Rh3Te8 (space group R-3, no. 148) | r²SCAN+rVV10 | DOS at E_F with SOC: 0.31 per eV per atom
HfZr2TiN2 (space group Amm2) | PBEsol | softest optical mode frequency at q = 0 (negative if unstable): 50.06 cm^-1 | λ: 0.418 | electron mean free path (EMFP) at 300 K: 5.104 nm
CoNiCa2Si4O12 (space group C2, no. 5), 300 K | r²SCAN+U | median mean free path of heat-carrying phonons: 26 nm | median velocity of the phonons responsible for heat conduction: 3.8 km/s | median τ_ph (heat carriers): 5.9 ps
TiSc3O6 (space group P-1, no. 2), O 1s core-level photoemission | HSE06 | core-level binding energy referenced to the VBM: 529.58 eV
Zr2NiCu (space group P21/m) | r²SCAN | formation energy: -0.29 eV atom⁻¹
AgGaTe2 (space group I-42d) | LDA (remark: doubtful: the gap is so narrow that the bands may be inverted) | harmonic mean of the directional hole effective masses: 0.065 m_0
NiCo2Fe (space group I4/mmm, no. 139) | EAM (force field) | average volume per atom: 11.2 Å³ per atom
Zn6Ni6La (space group Immm, no. 71) | r²SCAN | La 5d electron count per atom (filled states): 2.9 | centre of gravity of the occupied La 5d states with respect to the Fermi energy: -2.88 eV | La 4f electron count per atom (filled states): 0.2 | centre of gravity of the occupied La 4f states with respect to the Fermi energy: -1.89 eV | Ni 3d electron count per atom (filled states): 9.0 | centre of gravity of the occupied Ni 3d states with respect to the Fermi energy: -1.72 eV
AlZn3Ag4La2 (space group P-4m2, no. 115) | r²SCAN | Zn 3d electron count per atom (filled states): 10 | centre of gravity of the occupied Zn 3d states with respect to the Fermi energy: -7.42 eV | Al 3p electron count per atom (filled states): 2.7 | centre of gravity of the occupied Al 3p states with respect to the Fermi energy: -2.38 eV
Pt5Ta (space group Cmmm, no. 65) | r²SCAN | shear elastic modulus: 89.3 GPa | elastic modulus: 241 GPa | lateral contraction ratio ν: 0.35 | density ρ: 20.6 g/cc | bulk modulus (K): 267 GPa | elastic anisotropy (universal index): 0.32
ordered Cd0.25Zn0.75S (space group P-43m, no. 215) | r²SCAN (remark: signs depend on the cell's orientation) | Pockels coefficient r41: -2.18 pm/V
tetragonal BiOI (space group P4/nmm, no. 129), after r2SCAN+rVV10 structural relaxation | G0W0 from r²SCAN | calculated band gap: 2.77 eV; vs lab value: band gap = 1.9 eV (tetragonal, powder, UV-vis diffuse reflectance)
Ga4PtCa (space group Cmcm, no. 63) | r²SCAN+rVV10 | shear elastic modulus: 42 GPa | elastic modulus: 108 GPa
NiGe2 (space group Pnnm, no. 58) | PBEsol | softest optical mode frequency at q = 0 (negative if unstable): 60.78 cm^-1
WTeO6 (space group R-3, no. 148) | PBEsol | average volume per atom: 12.3 Å³ per atom
Ir5TiY4 (space group P4/mmm, no. 123) | r²SCAN | ε_1 at 633 nm: -4.3 | imaginary part of the dielectric function at 633 nm: 15
Cu2InAlS4 (space group I-4) | HSE06 | calculated band gap: 2.11 eV
IrCoCa3O6 (space group C2/c, no. 15) | r²SCAN+U | square root of the a-axis mean-square displacement of Ir at 298 K: 0.058 Å | u_rms(Ir) along b at 298 K: 0.059 Å | r.m.s. amplitude of thermal vibration of Ir along the c-axis at T = 298 K: 0.057 Å | square root of the a-axis mean-square displacement of O at 298 K: 0.097 Å | u_rms(O) along b at 298 K: 0.096 Å | r.m.s. amplitude of thermal vibration of O along the c-axis at T = 298 K: 0.089 Å
TmBi2O4Br (space group P4/mmm), holes | HSE06 | thermopower at 600 K for a doping level of 1e+18 cm⁻³: 662 μV/K | thermopower at 600 K for a doping level of 1e+19 cm⁻³: 464 μV/K | thermopower at 600 K for a doping level of 1e+20 cm⁻³: 272 μV/K | thermopower at 600 K for a doping level of 1e+21 cm⁻³: 118 μV/K
VTaTl6S8 (space group P-43m, no. 215) | r²SCAN+rVV10 | principal component of the electric field gradient at the tantalum site: 0.00 ×10²¹ V/m² | principal component of the electric field gradient at the vanadium site: 0.00 ×10²¹ V/m²
Cu3Ga3Te4Se2 (space group C2), neutral Cu vacancy, site 4c at 0.04 0 0.29, Cu-rich | r²SCAN+rVV10 | ΔE_f without atomic relaxation: 0.29 eV
ordered Ba0.2Ca0.8Se (space group C2/m, no. 12), conduction-band electrons | r²SCAN + SOC | thermopower at 300 K for a doping level of 1e+18 cm⁻³: -490 μV/K | thermopower at 300 K for a doping level of 1e+19 cm⁻³: -297 μV/K | thermopower at 300 K for a doping level of 1e+20 cm⁻³: -126 μV/K | thermopower at 300 K for a doping level of 1e+21 cm⁻³: -31 μV/K
TiVRu2 (space group Fm-3m) | r²SCAN | shear elastic modulus: 106 GPa | elastic modulus: 276 GPa | lateral contraction ratio ν: 0.31 | density ρ: 9.00 g/cc | bulk modulus (K): 240 GPa | elastic anisotropy (universal index): 0.06
CrPbRbCl6 (space group P312, no. 149) | r²SCAN+U+rVV10 | size of the Cl NMR quadrupolar coupling C_Q: 20.6 MHz | position of the highest-frequency peak in the chlorine NQR spectrum: 11.2 MHz
PtPdNiTi (space group I-4m2, no. 119) | r²SCAN | principal component of the electric field gradient at the palladium site: 1.13 ×10²¹ V/m² | EFG asymmetry (Pd): 0.00 | size of the Pd NMR quadrupolar coupling C_Q: 18.0 MHz | position of the highest-frequency peak in the palladium NQR spectrum: 5.40 MHz
Ba2P7Cl (space group P21/m, no. 11), (100) facet, terminated by Cl over Ba and 2 P, from the bulk band edges | r²SCAN+rVV10 | surface IP: 4.87 eV
rocksalt TaC, (100) facet | r²SCAN | surface energy per unit area: 1.68 J/m^2; vs lab value: TaC (phase not stated): mean surface energy = 1.29 J/m² (1373 K)
Ni3Si4 (space group R-3m, no. 166) | r²SCAN | calculated band gap: 0.00 eV
Sr2AgIn6 (space group C2/m) | r²SCAN | volume-specific absorption cross-section σ_abs/V of a small sphere in H₂O (400–700 nm): 13 μm²/μm³ | volume-specific absorption cross-section σ_abs/V of a small sphere in H₂O (700–1350 nm): 4.1 μm²/μm³
O3-RhNaO2, Rh self-interstitial | r²SCAN with HSE06 band edges | PL FWHM (300 K, hole capture, initial charge 0): 0.28 eV
orthoferrite SmFeO3 (space group Pnma), (120) surface | r²SCAN | surface energy per unit area: 1.43 J/m^2
AlGaPdRu (space group Pmmm, no. 47) | r²SCAN | first-neighbor distance r(Pd–Al): 2.61 Å | first-neighbor distance r(Ru–Ga): 2.61 Å